r²SCAN+U predicts that Ag2FeKO8V2 (P-3, trigonal) has an electron band mass of 5.20 m0. r²SCAN+D3(BJ)-ATM gives AlO6TaZr (P42nm, tetragonal) an average volume per atom of 11.1 A^3/atom. r²SCAN+rVV10 predicts that BaS3Sr2 (Immm, orthorhombic) has a hole effective mass along [010] of 0.59 m0, a hole effective mass along the c axis of 1.2 m0 and a hole effective mass along [100] of 1.2 m0. vdW-DF3-opt1 gives TaHfSi (Fmmm) an enthalpy of formation of -0.64 eV per atom. r²SCAN predicts that Au5BaSi2 (Pnma, orthorhombic) has a main component V_zz of the EFG tensor at Ba of -1.87 ×10²¹ V/m², an EFG asymmetry (Ba) of 0.06, a magnitude of the Ba quadrupole coupling constant of 10.7 MHz and a highest Ba NQR frequency of 5.35 MHz. r²SCAN predicts that NO4Ta3 (P3c1, trigonal) has a mass per unit volume of 10.86 g/cm³, a decomposition energy (negative if stable) of 113 meV per atom and an E_coh per atom of 7.41 eV per atom. r²SCAN+rVV10 predicts that Fm-3m ScAs (100) grown on Pnma YScO3 (001) (remark: this method failed a lab check: work of separation) has a separation work of 1.36 J/m². r²SCAN predicts that As2ClLa5O10 (C2/m, monoclinic) has a density of states effective mass for electrons of 1.1 m0, an effective density of states at the conduction band edge at 300 K of 2.7e+19 cm⁻³, a ΔE to next CB of 0.35 eV, an effective hole mass of 6.1 m0, a m_h* (DOS) of 8.3 m0 and a N_V (300 K) of 6e+20 cm⁻³. HSE gives rock-salt SeSn (under 2 GPa pressure) an average volume per atom of 26.1 A^3/atom. Measurements on SeSn (Fm-3m) at ambient pressure find a volume of 27.27 Å³/atom (diffraction). r²SCAN+rVV10 predicts that I8RbTaTl2 (P2/m, monoclinic) has an E_hull of 57 meV per atom, an E_coh per atom of 2.87 eV per atom, a mass per unit volume of 5.51 g/cm³ and a SOC-corrected formation energy of -0.710 eV per atom. r²SCAN gives Ge4O9Sr (P321, trigonal) a 11 component of the elastic stiffness tensor in Voigt notation of 147 GPa, a 12 component of the elastic stiffness tensor in Voigt notation of 71.6 GPa, a 13 component of the elastic stiffness tensor in Voigt notation of 64.9 GPa, a 33 component of the elastic stiffness tensor in Voigt notation of 208 GPa, a 44 component of the elastic stiffness tensor in Voigt notation of 43.0 GPa and a 14 component of the elastic stiffness tensor in Voigt notation of 5.8 GPa. r²SCAN gives RuYZn (Imma, orthorhombic) a DOS at E_F of 0.62 per eV per atom. r²SCAN gives Ag5F (Cm, monoclinic) an incompressibility of 89 GPa. r²SCAN predicts that BaCaPd2Ga2 (P-3m1) (remark: metallic, and in good metals electrons carry most of the heat) has a bulk/shear modulus ratio of 4.23, a compressional wave velocity of 3.50 km s⁻¹, a transverse sound velocity of 1.48 km s⁻¹, a mean sound speed of 1.68 km s⁻¹, a Debye characteristic temperature of 174 K and an amorphous limit of the lattice thermal conductivity of 0.44 W/mK. r²SCAN predicts that Ta4Nb5Pd (P4/mmm) has a DOS at E_F of 1.07 per eV per atom. HSE gives Mn3Sn (P63/mmc, hexagonal) a spin magnetic moment of Mn of 4.38 Bohr magnetons. Experiment gives Mn3Sn (P63/mmc) an ordered moment of 3 μB (hexagonal, AB-stacked breathing kagome, for Mn, neutron diffraction). r²SCAN+rVV10 predicts that SnS on ZrNI has an interfacial binding energy (E_b) of 16.28 meV Å⁻², an interlayer distance of 3.589 Å and an interfacial dipole step ΔV of 0.122 eV. r²SCAN with HSE06 band edges predicts that V2B3 on β-Ga2O3(010) (remark: this method failed its lab check) has a φ_Bn of 0.43 eV and a φ_Bp of 3.75 eV. r²SCAN with HSE06 band edges predicts that N on O's site in WO3 (Pbcn) (site 8d at 0.22 0.49 0.01, in the growth that favours it most) has a formation energy (charge +1, Fermi level at VBM) of 1.74 eV, a formation energy (charge 0, Fermi level at VBM) of 3.56 eV and a formation energy (charge -1, Fermi level at VBM) of 5.02 eV. r²SCAN predicts that GeP2Pb (I-42d, tetragonal) (fixed CdGeP2 cell) has a calculated band-gap energy of 0.00 eV. r²SCAN+rVV10 predicts that the Ta (110)/olivine-type BeAl2O4 (100) interface (remark: this method failed a lab check: a work of adhesion's change between two substrates) has an ideal work of separation (W_sep) of 2.01 J/m², a work of adhesion (capped at twice the metal surface energy) of 2.01 J/m² and a wetting angle of 107 °. r²SCAN predicts that the (100) surface of tetragonal Ge2Lu2O7 (top layer O, then O, O and LuGeO, from the bulk band edges) has a surface electron affinity of 4.31 eV. r²SCAN predicts that CuSe2Y (P-421m, tetragonal) has an energy separation between the two highest valence bands of 0.00 eV. HSE06+D3 predicts that InLiTe2 (I-42d, tetragonal) has an enthalpy of formation of -0.71 eV per atom. r²SCAN+rVV10 predicts that Fm-3m TaN(100) on F-43m ScPtSb(100) has a minimum interfacial distance of 2.06 Å and an interface dipole barrier of -1.07 eV. r²SCAN+rVV10 gives LiTe3Y2 (Immm, orthorhombic) a maximum ρλ over the transport axes of 35.9 ×10⁻¹⁶ Ω m². r²SCAN+rVV10 gives Zr2AlSb2 (Pmm2) (no spin) a mass per unit volume of 6.80 g/cm³, an E_coh per atom of 4.93 eV per atom and a density of states at the Fermi energy of 0.439 per eV per atom. r²SCAN with HSE06 band edges gives N on O's site in MgGe2O5 (P-1) (site 2i at 0.41 0.2 0.0) a number of singly occupied orbitals in the +3 charge state of 0.00, a number of singly occupied orbitals in the +2 charge state of 1, a number of singly occupied orbitals in the +1 charge state of 0.00, a number of singly occupied orbitals in the 0 charge state of 1 and a number of singly occupied orbitals in the -1 charge state of 0.00. r²SCAN gives LuPtSi (Pnma, orthorhombic) a Fermi-level density of states g(E_F) in the presence of SOC of 0.35 per eV per atom and a cohesive energy with SOC of 5.93 eV per atom. r²SCAN, against HSE06's band edges predicts that the H interstitial (H_i) in antifluorite K2Te has a donor ionization energy of 1.23 eV, an acceptor ionization energy of 1.70 eV, a deepest defect level measured from the nearest band edge of 1.23 eV and a ΔE_form(H_i, q = +1) at the VBM of 0.39 eV. EV93 predicts that Pb2SeTe3Zn2 (P-4m2, tetragonal) (under 3 GPa pressure) (remark: doubtful: so small a gap may close between the k-points) has a calculated band-gap energy of 0.07 eV. r²SCAN gives F2Fe2OS2Sr2 (I4/mmm, tetragonal) a ΔE to next VB (same spin) of 0.17 eV.